Calculated properties

B19 MoIr (Pmma) by PBEsol -> minimum optical phonon frequency ω_min at the Γ point (imaginary modes negative) 110.7 cm-1, mean linear expansion coefficient α at 300 K 5.842 ppm/K, Grüneisen γ(300 K) 2.188, isobaric heat capacity C_p at T = 300 K 48.50 J/(mol K), third-law entropy at 298.15 K 63.56 J/(mol K)
CaMgGe₂O₆ (No. 148) by PET-OMAD-S (machine-learned potential) -> minimum optical phonon frequency ω_min at the Γ point (imaginary modes negative) 150.2 cm-1, mean linear expansion coefficient α at 300 K 6.202 ppm/K, in-plane (⊥ c) coefficient of linear thermal expansion at 300 K 6.978 ppm/K, c-axis coefficient of thermal expansion (CTE) at 300 K 4.652 ppm/K, Grüneisen γ(300 K) 0.796, isobaric heat capacity C_p at T = 300 K 185.2 J/(mol K)
alpha′-Ag₃In, at 5 gigapascals by PET-OMAD-S (machine-learned potential) -> minimum optical phonon frequency ω_min at the Γ point (imaginary modes negative) 107.7 cm-1, mean linear expansion coefficient α at 300 K 18.20 ppm/K, Grüneisen γ(300 K) 2.862, isobaric heat capacity C_p at T = 300 K 101.72 J/(mol K), third-law entropy at 298.15 K 170.24 J/(mol K); vs measured: Ag3In (alloy, P63/mmc) at ambient pressure: linear thermal expansion coefficient 18.63 10⁻⁶/K (343 to 523 K, thermomechanical analysis)
AuCu3-type LaSn₃ by PBEsol -> minimum optical phonon frequency ω_min at the Γ point (imaginary modes negative) 59.99 cm-1, mean linear expansion coefficient α at 300 K 16.88 ppm/K, Grüneisen γ(300 K) 2.063, isobaric heat capacity C_p at T = 300 K 102.84 J/(mol K), third-law entropy at 298.15 K 190.92 J/(mol K); vs measured: linear thermal expansion coefficient 18.8 10⁻⁶/K (293 K)
K2HgO2 (I4/mmm) by PET-OMAD-S (machine-learned potential) -> minimum optical phonon frequency ω_min at the Γ point (imaginary modes negative) 83.30 cm-1, mean linear expansion coefficient α at 300 K 29.90 ppm/K, in-plane (⊥ c) coefficient of linear thermal expansion at 300 K 38.23 ppm/K, c-axis coefficient of thermal expansion (CTE) at 300 K 13.24 ppm/K, Grüneisen γ(300 K) 1.449, isobaric heat capacity C_p at T = 300 K 116.35 J/(mol K)
SrZn₅ (No. 191) by PBEsol -> minimum optical phonon frequency ω_min at the Γ point (imaginary modes negative) 93.44 cm-1, mean linear expansion coefficient α at 300 K 22.07 ppm/K, in-plane (⊥ c) coefficient of linear thermal expansion at 300 K 25.96 ppm/K, c-axis coefficient of thermal expansion (CTE) at 300 K 14.30 ppm/K, Grüneisen γ(300 K) 1.888, isobaric heat capacity C_p at T = 300 K 151.92 J/(mol K)
RbLiO (P4/nmm) by PBEsol -> minimum optical phonon frequency ω_min at the Γ point (imaginary modes negative) 62.53 cm-1, isobaric heat capacity C_p at T = 300 K 63.30 J/(mol K), third-law entropy at 298.15 K 78.90 J/(mol K)
rutile GeO2 (P42/mnm), at 4 GPa by PET-OMAD-S (machine-learned potential) -> minimum optical phonon frequency ω_min at the Γ point (imaginary modes negative) 108.1 cm-1, mean linear expansion coefficient α at 300 K 4.474 ppm/K, in-plane (⊥ c) coefficient of linear thermal expansion at 300 K 5.890 ppm/K, c-axis coefficient of thermal expansion (CTE) at 300 K 1.642 ppm/K, Grüneisen γ(300 K) 1.051, isobaric heat capacity C_p at T = 300 K 51.72 J/(mol K); vs measured: GeO2 (rutile, P42/mnm) at ambient pressure: Grüneisen parameter 1.166 (293 K, thermal, from Hill average bulk modulus, ultrasonic pulse); GeO2 (tetragonal, P42/mnm) at ambient pressure: linear thermal expansion coefficient 4.51 10⁻⁶/K (300 K, directional average), linear thermal expansion coefficient 7.01 10⁻⁶/K (in the basal plane, 300 K), linear thermal expansion coefficient 1.61 10⁻⁶/K (along c, 300 K), heat capacity 50.166 J/(mol K) (298 K)
InI (No. 63) by PBEsol -> minimum optical phonon frequency ω_min at the Γ point (imaginary modes negative) 22.64 cm-1, mean linear expansion coefficient α at 300 K 40.20 ppm/K, Grüneisen γ(300 K) 2.127, isobaric heat capacity C_p at T = 300 K 53.34 J/(mol K), third-law entropy at 298.15 K 117.18 J/(mol K); vs measured: linear thermal expansion coefficient 17 10⁻⁶/K (along a, 295 K, room-temperature value quoted from Sidorov et al.), heat capacity 51.9 J/(mol K) (298 K), standard entropy 130 J/(mol K) (298 K)
CuInTe2 (I-42d), at 1.5 GPa by PET-OMAD-S (machine-learned potential) -> minimum optical phonon frequency ω_min at the Γ point (imaginary modes negative) 42.54 cm-1, mean linear expansion coefficient α at 300 K 4.724 ppm/K, Grüneisen γ(300 K) 0.574, isobaric heat capacity C_p at T = 300 K 96.60 J/(mol K), third-law entropy at 298.15 K 174.00 J/(mol K); vs measured: CuInTe2 (I-42d) at ambient pressure: linear thermal expansion coefficient 7.1 10⁻⁶/K, standard entropy 180.8 J/(mol K) (298 K, integrated from measured Cp, low-temperature calorimetry)
CsAu₃Se₂ (No. 164) by PBEsol -> minimum optical phonon frequency ω_min at the Γ point (imaginary modes negative) 36.82 cm-1, mean linear expansion coefficient α at 300 K 38.14 ppm/K, Grüneisen γ(300 K) 0.966, isobaric heat capacity C_p at T = 300 K 150.30 J/(mol K), third-law entropy at 298.15 K 316.56 J/(mol K)
NiAs-type PtPb by PET-OMAD-S (machine-learned potential) -> minimum optical phonon frequency ω_min at the Γ point (imaginary modes negative) 70.95 cm-1, mean linear expansion coefficient α at 300 K 19.22 ppm/K, in-plane (⊥ c) coefficient of linear thermal expansion at 300 K 27.94 ppm/K, c-axis coefficient of thermal expansion (CTE) at 300 K 1.771 ppm/K, Grüneisen γ(300 K) 2.991, isobaric heat capacity C_p at T = 300 K 51.62 J/(mol K)
WSi3C4 (P3m1) by PBEsol -> minimum optical phonon frequency ω_min at the Γ point (imaginary modes negative) 94.37 cm-1, mean linear expansion coefficient α at 300 K 1.913 ppm/K, Grüneisen γ(300 K) 0.562, isobaric heat capacity C_p at T = 300 K 123.92 J/(mol K), third-law entropy at 298.15 K 110.80 J/(mol K)
ThCr2Si2-type SrCo₂Si₂ by PBEsol -> minimum optical phonon frequency ω_min at the Γ point (imaginary modes negative) 162.6 cm-1, mean linear expansion coefficient α at 300 K 10.74 ppm/K, Grüneisen γ(300 K) 1.103, isobaric heat capacity C_p at T = 300 K 112.55 J/(mol K), third-law entropy at 298.15 K 129.80 J/(mol K)
chalcopyrite AgAlSe₂ (No. 122) by PET-OMAD-S (machine-learned potential) -> minimum optical phonon frequency ω_min at the Γ point (imaginary modes negative) 22.79 cm-1, mean linear expansion coefficient α at 300 K 7.054 ppm/K, Grüneisen γ(300 K) 0.781, isobaric heat capacity C_p at T = 300 K 93.16 J/(mol K), third-law entropy at 298.15 K 153.36 J/(mol K)
antifluorite Rb₂S by PET-OMAD-S (machine-learned potential) -> minimum optical phonon frequency ω_min at the Γ point (imaginary modes negative) 79.77 cm-1, mean linear expansion coefficient α at 300 K 31.16 ppm/K, Grüneisen γ(300 K) 1.612, isobaric heat capacity C_p at T = 300 K 76.59 J/(mol K), third-law entropy at 298.15 K 143.43 J/(mol K); vs measured: standard entropy 134 J/(mol K) (cubic, 298 K)